Task: estimate the PBEsol+SOC result for A15 V$_{3}$Ir.
Answer: ħΩ_p 3.7 eV, ⟨v_F²⟩^(1/2) 0.34 ×10⁶ m/s, electron–phonon coupling-weighted log-average phonon energy ħω_log 25 meV, λ-weighted rms phonon frequency √⟨ω²⟩ 28 meV, EPC constant λ × second moment of the phonon energy ⟨ω²⟩ 260 meV² and median phonon energy weighted by α²F(ω)/ω 28 meV

Q: What does r2SCAN give for Nd$_{3}$Pt$_{2}$ [R$\bar{3}$]?
A: The ħΩ_p is 2.1 eV, the ⟨v_F²⟩^(1/2) is 0.22 ×10⁶ m/s, the electron–phonon coupling-weighted log-average phonon energy ħω_log is 6.9 meV, the λ-weighted rms phonon frequency √⟨ω²⟩ is 8.8 meV, the EPC constant λ × second moment of the phonon energy ⟨ω²⟩ is 62 meV² and the median phonon energy weighted by α²F(ω)/ω is 7.3 meV.

Task: estimate the r2SCAN result for WCoP$_{2}$ [P6$_{3}$/mmc].
Answer: ħΩ_p 4.5 eV, ⟨v_F²⟩^(1/2) 0.46 ×10⁶ m/s, electron–phonon coupling-weighted log-average phonon energy ħω_log 23 meV, λ-weighted rms phonon frequency √⟨ω²⟩ 29 meV, EPC constant λ × second moment of the phonon energy ⟨ω²⟩ 380 meV² and median phonon energy weighted by α²F(ω)/ω 20 meV

Q: What does r2SCAN give for B20 NiSi [P213]?
A: The ħΩ_p is 2.9 eV, the ⟨v_F²⟩^(1/2) is 0.36 ×10⁶ m/s, the density of states at the Fermi level for both spins is 0.27 per eV per atom, the electron–phonon coupling constant λ is 0.24, the transport electron-phonon coupling constant is 0.26 and the median phonon energy weighted by α_tr²F(ω)/ω is 18 meV.
In experiments on NiSi (Pnma), the plasma energy is 3.8 eV (Drude fit to optical constants).